Calculated properties

compound  symmetry  system  method  result  measured
orthorhombic CrO2Cl2  #43  -  DFT-PBE  density 1.64 g/cm³; energy above competing phases -62 meV/atom; cohesive energy 3.93 eV/atom  -
cubic HgF2  #225  -  DFT-r2SCAN  volume 14.3 Å³ per atom  volume = 14.17 Å³/atom (diffraction)
YHf3N4  Cmmm  -  DFT-r2SCAN  magnetic moment 0.00 μB per atom  -
zinc blende CuBr  -  -  DFT-PBEsol  bulk modulus 55 GPa  bulk modulus = 38.7 GPa
tetragonal Li4Ta2O7  #139  -  DFT-r2SCAN  formation energy -2.74 eV per atom  -
tetragonal Cs2Ag2CrS4  #132  -  r2SCAN+rVV10  density 4.54 g/cm³; energy above competing phases 8 meV/atom; cohesive energy 3.54 eV/atom  -
rhombohedral ZrCl3  #167  -  r2SCAN+D4  formation energy -2.09 eV per atom  ZrCl3 (phase not stated): formation enthalpy = -179 kcal/mol (single crystal, 298.15 K)
orthorhombic Sr2HfReO6  #26  transition: Néel  r2SCAN linear response, Monte Carlo  Néel temperature by linear response 739 K  -
HfSiC2  P-4m2  -  PW91  lowest optical phonon at the zone centre (negative if imaginary) 216.2 cm⁻¹  -
rock salt InTe  -  -  DFT (LDA)  volume 28.1 Å³ per atom  volume = 29.22 Å³/atom (diffraction)
orthorhombic K2PdTeO5  #63  -  DFT-r2SCAN  formation energy -1.34 eV per atom  -
rhombohedral LaYSi2Te6  #146  -  r2SCAN+rVV10  density 5.04 g/cm³; energy above competing phases 49 meV/atom; cohesive energy 4.23 eV/atom  -
NaInSi2O6 pyroxene  -  -  r2SCAN+rVV10  calculated band gap 4.52 eV  -
orthorhombic LiHS  #62  -  DFT-r2SCAN  formation energy -0.87 eV per atom  LiHS (phase not stated): formation enthalpy = -254.4 kJ/mol
trigonal TaNbC  #156  Cr substituting for Nb (Cr_Nb), substituted fraction x = 1/9  DFT-PBEsol  density of states within about 0.4 eV of the Fermi level 0.409 states/eV per atom  -
Hf3GeO8  P2  -  DFT-r2SCAN  hydrostatic piezoelectric coefficient 3.2 pC/N; least principal strain coefficient in a field along the polar axis -0.3 pC/N; largest piezoelectric shear coefficient 67.4 pC/N; largest coupling of a shear thickness vibration 34.4 %  -
tetragonal LaCuZn4Si2  #123  -  DFT-r2SCAN  density 6.28 g/cm³; energy above competing phases 37 meV/atom; cohesive energy 3.23 eV/atom; states at Fermi level 0.22 per eV per atom  -
tetragonal BaMnCoAs2  #123  -  DFT-r2SCAN  largest atomic moment 3.89 μB; magnetisation 0.08 T; size of the spin polarisation at Fermi level 19 %; lead of parallel spins over the best other order -232 meV per magnetic atom  -
tetragonal PtFeCo3Ni3  #99  Cu substituting for Co (Cu_Co) (next to 4 Co, 4 Fe and 4 Ni), 16.7% Cu doping, -1.5% biaxial strain in the (001) plane  DFT-PBE  density of states within about 0.4 eV of the Fermi level 1.087 states/eV per atom; spin polarisation near the Fermi level -53.09 %; net spin moment of the cell 18.12 μB; largest spin moment on one atom 2.745 μB  -
rhombohedral SrY2Te4  #166  -  DFT-PBE  magnetic moment 0.00 μB per atom  -
tetragonal SrMn3O4  #121  -  r2SCAN+U  volume 13.8 Å³ per atom  -
orthorhombic CaAgSb  #62  -  DFT-HSE06  calculated band gap 0.39 eV  -
cubic MgInSb  #216  -  DFT-r2SCAN  volume 27.9 Å³ per atom  -
famatinite (Cu3SbS4)  -  -  PET-MAD-S 1.6 (machine-learned potential)  volume 19.4 Å³ per atom  volume = 19.55 Å³/atom (diffraction)